Calculated properties

According to WC, Nb4CN3 (space group P4/mmm) has a mean atomic volume of 11 Å3/atom.

According to DFT-PBE, fluorite-type scandium(II) hydride has a density of electronic states g(E) within roughly 0.2 eV on either side of the Fermi level of 0.236 states/eV per atom and a mean magnitude of the group velocity on the Fermi surface of 5.624 10⁵ m/s.

At the r2SCAN+rVV10 level, RbTlI6 (space group Pmn21) shows an enthalpy of formation of -0.6 eV per atom.

At the DFT (LDA) level, a sheet of Mo2S3Se (remark: doubtful) shows a conduction band minimum below the vacuum level of 4.7 eV.

According to optB86b-vdW, ordered Al0.25In0.25Ga0.5As (space group P-4m2, #115) (-2.25% uniaxial strain along [110]) has a computed min. direct gap of 0.258 eV.

At the DFT-PBE level, SrGeN2 (space group I-42d, #122) shows a ρ_calc of 5.30 g/cc, a ΔE vs. competing phases of -92 meV per atom and a cohesive energy per atom of 4.49 eV per atom.

At the DFT-r2SCAN level, MgPd2Sn (space group Fm-3m) shows a mean atomic volume of 17 Å3/atom.

According to DFT-PBEsol, L11 CuPt has a lattice parameter along the a axis of 2.705 Å, a lattice constant c of 12.70 Å, a ρ_calc of 16.02 g/cc, an average nearest-neighbor distance of 2.630 Å, a minimum first-shell distance around Cu of 2.630 Å and a maximum distance from Cu to its first-shell neighbors of 2.705 Å. In the lab, it shows a = 2.7, c = 12.9 Å (L1_1 (rhombohedral, ordered)). In the lab, CuPt (hongshiite, R-3m) shows a density of 15.75 g/cm³.

At the PET-OMAD-S (machine-learned potential) level, defect chalcopyrite zinc aluminum selenide shows a C44 of 37.41 GPa, a Hill-averaged Poisson ratio of 0.234, a polycrystalline P-wave velocity of 4.187 km/s, a polycrystalline transverse sound velocity of 2.469 km/s and a θD from elastic constants of 284.2 K.

According to PBEsol with the coupling to phonons, AgNb4Hf2 (space group I4/mmm, #139) has an electronic specific heat coefficient γ of 34.62 mJ/(mol K²).

At the HSEsol level, TlRb2Sb3 (space group R3m, #160) shows a computed band gap of 0.8 eV.

According to PBE+D3(BJ), orthorhombic silicon(IV) sulfide has a mean atomic volume of 24 Å3/atom. In the lab, SiS2 (Ibam) shows a volume of 24.96 Å³/atom (diffraction).

At the BLYP level, cadmium(II) oxide (CdO) (space group Fm-3m, #225) (at 8 GPa) shows a density of electronic states g(E) within roughly 0.2 eV on either side of the Fermi level of 0.034 states/eV per atom.

According to PBEsol, fully quasi-harmonic, rocksalt yttrium monoarsenide (space group Fm-3m, #225) has a PBEsol orientation-averaged coefficient of linear thermal expansion α at room temperature in the full quasiharmonic approximation of 10.2 ppm/K.

According to DFT-r2SCAN, ZnCaNI (space group Pnma, #62) has a mean atomic volume of 25 Å3/atom.

According to r2SCAN+rVV10, elpasolite Cs2NaLaCl6 (space group Fm-3m) has a ρ_calc of 3.29 g/cc, a ΔE vs. competing phases of 17 meV per atom and a cohesive energy per atom of 4.01 eV per atom. As measured, Cs2NaLaCl6 (elpasolite, Fm-3m) has a density of 3.26 g/cm³ (single crystal, Ce-doped).

According to DFT-PBEsol, Cs2NaInF6 (space group Fm-3m) has a computed min. direct gap of 5.586 eV.

At the BLYP level, AlY3O6 (space group R3, #146) (remark: doubtful) shows a hole effective mass (harmonic mean over directions) of 2.198 m_e.

According to DFT-r2SCAN, Pd2CuAg5 (space group P4/mmm) has a shear modulus of 34 GPa and a Young modulus of 93 GPa.

According to PBEsol, for the best-conducting or the mean polarisation, GaCaLi (space group Pnma, #62) (wavelength: 350, thickness: 10) has an energy of the first plasmon for the polarisation of highest conductivity or averaged over polarisations of 11.08 eV.

According to DFT-PBE, CrTiN2 (space group P4/mmm, #123) has a mean atomic volume of 9 Å3/atom.

According to DFT-r2SCAN, RuNb3 (space group P4/mmm, #123) has an enthalpy of formation of -0.2 eV per atom.

At the DFT-PBE level, Mg3ZnO4 (space group Pm-3m) shows a computed band gap of 2.1 eV.

At the PET-MAD-S 1.6 (machine-learned potential) level, D022 niobium trialuminide (-2% uniaxial strain along [110]) shows a lowest q = 0 optical phonon frequency ν_opt (minus sign if imaginary) of 183.2 cm^-1.

At the DFT-r2SCAN level, RbLiHfTe3 (space group Cmcm) shows a static dielectric constant of 44.

At the DFT-HSE06 level, LaBiTe3 (space group C2/m) shows a computed band gap of 1.1 eV.

According to DFT-r2SCAN, fcc metallic lithium (remark: doubtful) has a resistivity ρ at 300 K of 9 μΩ-cm. Measurements on Li (Im-3m) find a resistivity of 9.47 μΩ cm (298 K).

At the r2SCAN+rVV10 level, ZnAgCsS2 (space group Cmme, #67) shows a magnetization M of 0.0 μB/atom.

According to DFT-r2SCAN, NaBiAl2O6 (space group R3) has an enthalpy of formation of -2.2 eV per atom.

At the DFT-r2SCAN level, Mn3UB2 (space group P6/mmm, #191) shows a mean atomic volume of 12 Å3/atom.

According to r2SCAN+U, Co2YTlO6 (space group Pmc21, #26) has a mean atomic volume of 10 Å3/atom.

According to DFT-PBEsol, ordered Mo0.5W0.5C (space group P-6m2, #187) has a ρ_calc of 12.34 g/cc, an average nearest-neighbor distance of 2.184 Å, a lattice parameter along the a axis of 2.895 Å, a lattice constant c of 11.27 Å and a Mo-site bond length averaged over the 6 nearest neighbours of 2.183 Å.